Compound	Symmetry	System	Functional	Result	observed
Pt2TlSb	P-6m2	-	r²SCAN	300 K resistivity of 8-nm-wide square nanowires calculated with the r²SCAN functional 18.0 μΩ-cm	-
RbZn4As3	P4/mmm	-	HSE06	calculated E_g 0.72 eV	band gap = 0.58 eV (polycrystal, Arrhenius fit of intrinsic resistivity above 595 K)
Ba1 F6 Zr1	Cmme	-	HSE06	calculated minimum direct band gap 8.78 eV	-
C3 Ge2 Pb1	P3m1	-0.75% [0001] uniaxial strain	r²SCAN	density of states N(E) averaged over approximately E_F ± 0.2 eV 0.126 states/eV per atom; strain energy 0.611 meV per atom; uniaxial stress σ (positive in tension) -1.912 GPa	-